Crystal & Symmetry & Case & experimental value & Theory & Result \\
\hline
Fe2Rh5Pt & I4/mmm & - & - & r2SCAN meta-GGA & convex hull distance ΔE_hull 12 meV/atom; crystal binding energy relative to isolated atoms 5.43 eV atom⁻¹; N(EF) 0.69 per eV per atom; unenhanced Sommerfeld coefficient γ 13.04 mJ/(mol K²); ρ 12.45 g/cm3; SOC-corrected formation energy -0.152 eV atom⁻¹ \\
NiPtAl2 & P4/mmm & -1.6% uniaxial strain along [001] & - & PBEsol+DMFT & linear specific heat coefficient γ 4.128 mJ/(mol K²) \\
Y2CBi & R-3m & - & - & r2SCAN meta-GGA & convex hull distance ΔE_hull 67 meV/atom; crystal binding energy relative to isolated atoms 5.26 eV atom⁻¹; N(EF) 0.28 per eV per atom; unenhanced Sommerfeld coefficient γ 2.64 mJ/(mol K²); ρ 7.26 g/cm3; SOC-corrected formation energy -0.720 eV atom⁻¹ \\
wolframite-type scandium niobate (ScNbO4) & P2/c & - & - & PET-OMAD-S (machine-learned potential) & lowest Γ-point phonon frequency excluding acoustic modes (imaginary reported as negative) 133.4 cm^-1; coefficient of linear expansion at 300 K averaged over the three principal axes 4.135 10⁻⁶/K; Grüneisen constant γ at 300 K 0.739; constant-pressure heat capacity at 300 K 114.12 J/(mol K); S_298.15 105.84 J/(mol K) \\
Cs3HgSn4 & Pmmn & - & - & r2SCAN meta-GGA & convex hull distance ΔE_hull 22 meV/atom; crystal binding energy relative to isolated atoms 2.27 eV atom⁻¹; N(EF) 0.39 per eV per atom; unenhanced Sommerfeld coefficient γ 7.28 mJ/(mol K²); ρ 5.02 g/cm3; SOC-corrected formation energy -0.343 eV atom⁻¹ \\
Hf3Zr3AlBi2 & P-62m & - & - & r2SCAN meta-GGA & convex hull distance ΔE_hull 0.0 meV/atom; crystal binding energy relative to isolated atoms 5.36 eV atom⁻¹; N(EF) 0.20 per eV per atom; unenhanced Sommerfeld coefficient γ 4.23 mJ/(mol K²); ρ 10.22 g/cm3; SOC-corrected formation energy -0.413 eV atom⁻¹ \\
cesium hexafluorostannate (Cs2SnF6) & P-3m1 & - & - & r2SCAN meta-GGA & CV at 50 K 80.1 J/(mol K); CV at 100 K 128.7 J/(mol K); CV at 200 K 176.4 J/(mol K); CV at 298 K 197.1 J/(mol K); CV at 600 K 216.9 J/(mol K); CV at 1000 K 221.4 J/(mol K) \\
Hf2TaFe & Fmmm & - & - & PBEsol+DMFT & linear specific heat coefficient γ 18.196 mJ/(mol K²) \\
Sc2CoPtGa4 & Amm2 & - & - & r2SCAN meta-GGA & convex hull distance ΔE_hull 43 meV/atom; crystal binding energy relative to isolated atoms 4.44 eV atom⁻¹; N(EF) 0.51 per eV per atom; unenhanced Sommerfeld coefficient γ 9.60 mJ/(mol K²); ρ 8.00 g/cm3; SOC-corrected formation energy -0.709 eV atom⁻¹ \\
Ca2ZnRhO5 & Cmc2_1 & - & - & r2SCAN meta-GGA & convex hull distance ΔE_hull 47 meV/atom; crystal binding energy relative to isolated atoms 4.91 eV atom⁻¹; N(EF) 0.16 per eV per atom; unenhanced Sommerfeld coefficient γ 3.42 mJ/(mol K²); ρ 5.27 g/cm3 \\
MnWB4 & P2_1/m & - & - & PBEsol+DMFT & linear specific heat coefficient γ 10.176 mJ/(mol K²) \\
MoIr3 & Pm-3m & - & - & PET-OMAD-S (machine-learned potential) & coefficient of linear expansion at 300 K averaged over the three principal axes 7.421 10⁻⁶/K; Grüneisen constant γ at 300 K 2.718; constant-pressure heat capacity at 300 K 97.00 J/(mol K); S_298.15 135.84 J/(mol K) \\
C5A3 (pentacalcium trialuminate) (Ca5Al6O14) & - & - & - & r2SCAN meta-GGA & CV at 50 K 48 J/(mol K); CV at 100 K 160 J/(mol K); CV at 200 K 338 J/(mol K); CV at 298 K 440 J/(mol K); CV at 600 K 562 J/(mol K); CV at 1000 K 600 J/(mol K) \\
Y8Si3AsTe3 & R-3m & - & - & r2SCAN+rVV10 & convex hull distance ΔE_hull 84 meV/atom; crystal binding energy relative to isolated atoms 5.24 eV atom⁻¹; N(EF) 0.27 per eV per atom; unenhanced Sommerfeld coefficient γ 9.6 mJ/(mol K²); ρ 4.93 g/cm3; SOC-corrected formation energy -1.250 eV atom⁻¹ \\
La2RhPt3Sn4 & P-4m2 & - & - & r2SCAN meta-GGA & convex hull distance ΔE_hull 16 meV/atom; crystal binding energy relative to isolated atoms 5.28 eV atom⁻¹; N(EF) 0.56 per eV per atom; unenhanced Sommerfeld coefficient γ 13.2 mJ/(mol K²); ρ 10.63 g/cm3; SOC-corrected formation energy -0.924 eV atom⁻¹ \\
Mn2FeRuN4 & P1 & - & - & r2SCAN meta-GGA & convex hull distance ΔE_hull 166 meV/atom; crystal binding energy relative to isolated atoms 4.74 eV atom⁻¹; N(EF) 0.45 per eV per atom; unenhanced Sommerfeld coefficient γ 8.56 mJ/(mol K²); ρ 6.16 g/cm3 \\
NbNiB2 & Pnma & - & - & r2SCAN meta-GGA & vibrational entropy at 50 K 1.6 J/(mol K); vibrational entropy at 100 K 11.6 J/(mol K); vibrational entropy at 200 K 38.8 J/(mol K); vibrational entropy at 298 K 64.0 J/(mol K); vibrational entropy at 600 K 122.0 J/(mol K); vibrational entropy at 1000 K 170.0 J/(mol K) \\
Ag3CrCl2F6 & C2/m & - & - & r2SCAN+U & convex hull distance ΔE_hull 18 meV/atom; N(EF) 0.26 per eV per atom; unenhanced Sommerfeld coefficient γ 7.3 mJ/(mol K²); ρ 4.91 g/cm3 \\
Ni15Cu4Ga & P4/mmm & - & - & r2SCAN meta-GGA & convex hull distance ΔE_hull 47 meV/atom; crystal binding energy relative to isolated atoms 4.42 eV atom⁻¹; N(EF) 0.76 per eV per atom; unenhanced Sommerfeld coefficient γ 35.8 mJ/(mol K²); ρ 9.28 g/cm3 \\
LaGaAl2 & Ama2 & - & - & r2SCAN meta-GGA & convex hull distance ΔE_hull 33 meV/atom; crystal binding energy relative to isolated atoms 4.03 eV atom⁻¹; N(EF) 0.32 per eV per atom; unenhanced Sommerfeld coefficient γ 3.04 mJ/(mol K²); ρ 4.92 g/cm3 \\
thortveitite-type lutetium pyrosilicate (Lu2Si2O7) & - & - & volume = 12.51 Å³/atom (293 K, diffraction), density = 6.23 g/cm³ (thortveitite type, monoclinic) & r2SCAN meta-GGA & volume V at T = 300 K 12.62 Å³ per atom; ρ(300 K) 6.20 g/cm3; B_static 157 GPa; 0 K bulk modulus 155 GPa; 300 K bulk modulus 154 GPa; isobaric heat capacity at 300 K 188 J/(mol K) \\
Ca3Mg2Cu2Sb4 & P-3m1 & - & - & r2SCAN+rVV10 & vibrational entropy at 50 K 52 J/(mol K); vibrational entropy at 100 K 152 J/(mol K); vibrational entropy at 200 K 306 J/(mol K); vibrational entropy at 298 K 408 J/(mol K); vibrational entropy at 600 K 594 J/(mol K); vibrational entropy at 1000 K 734 J/(mol K) \\
YbB2C & P4_2/mbc & - & - & r2SCAN meta-GGA & convex hull distance ΔE_hull 13 meV/atom; crystal binding energy relative to isolated atoms 6.04 eV atom⁻¹; N(EF) 0.40 per eV per atom; unenhanced Sommerfeld coefficient γ 3.76 mJ/(mol K²); ρ 8.20 g/cm3; SOC-corrected formation energy -0.551 eV atom⁻¹ \\
Sc2MgZn2 & P4/mbm & - & - & r2SCAN meta-GGA & convex hull distance ΔE_hull 16 meV/atom; crystal binding energy relative to isolated atoms 2.85 eV atom⁻¹; N(EF) 0.59 per eV per atom; unenhanced Sommerfeld coefficient γ 7.00 mJ/(mol K²); ρ 4.15 g/cm3 \\